Simulation summary

1. Ag4ZrS4 [No. 121]: HSE calculated smallest valence-to-conduction band separation at the same k-point 2.86 eV, calculated band gap with SOC 2.24 eV
2. Rb2AuTaTe4 [Fddd]: r²SCAN+rVV10 calculated smallest valence-to-conduction band separation at the same k-point 1.29 eV, calculated band gap with SOC 1.01 eV
3. V4Co5As5 [I-4]: r²SCAN calculated smallest valence-to-conduction band separation at the same k-point 1.05 eV
4. MgCdZn2Te4 [I-42m]: HSE calculated smallest valence-to-conduction band separation at the same k-point 2.24 eV, calculated band gap with SOC 1.94 eV, calculated smallest same-k valence-to-conduction gap with SOC 1.94 eV
5. CsB3O5 [P212121], on the r2SCAN structure: LAK calculated smallest valence-to-conduction band separation at the same k-point 5.91 eV [measured: optical gap 7.42 eV (absorption edge)]
6. LaPdF7 [No. 14]: HSE calculated smallest valence-to-conduction band separation at the same k-point 4.34 eV, calculated band gap with SOC 4.27 eV
7. KLi5Nb6O12 [No. 164]: HSE calculated smallest valence-to-conduction band separation at the same k-point 2.38 eV
8. Ba4ZnScOsMoO12 [No. 186]: r²SCAN+U+rVV10 calculated smallest valence-to-conduction band separation at the same k-point 1.09 eV
9. RbInCrCl6 [No. 5]: HSE calculated smallest valence-to-conduction band separation at the same k-point 3.02 eV
10. RbK3(SeO3)2 [No. 147]: r²SCAN calculated smallest valence-to-conduction band separation at the same k-point 4.95 eV
11. KHgInCl6 [P-31c]: HSE calculated smallest valence-to-conduction band separation at the same k-point 4.18 eV, calculated band gap with SOC 4.15 eV, calculated smallest same-k valence-to-conduction gap with SOC 4.15 eV
12. V2SiO5 [No. 2]: HSE calculated smallest valence-to-conduction band separation at the same k-point 3.04 eV
13. KV3O8 [P21/m]: GW (G₀W₀@r²SCAN) calculated smallest valence-to-conduction band separation at the same k-point 3.80 eV, quasiparticle weight at the valence band maximum 0.71, QP weight at the CBM 0.72 [measured: smallest direct gap 2.23 eV (powder, diffuse reflectance)]
14. K3NiPd3O8 [No. 12]: HSE calculated smallest valence-to-conduction band separation at the same k-point 2.30 eV
15. BaSrSnSe4 [No. 40]: HSE calculated smallest valence-to-conduction band separation at the same k-point 2.86 eV, calculated band gap with SOC 2.72 eV, calculated smallest same-k valence-to-conduction gap with SOC 2.72 eV
16. SrMgCdBr6 [P-31c]: HSE calculated smallest valence-to-conduction band separation at the same k-point 4.69 eV, calculated band gap with SOC 4.54 eV, calculated smallest same-k valence-to-conduction gap with SOC 4.54 eV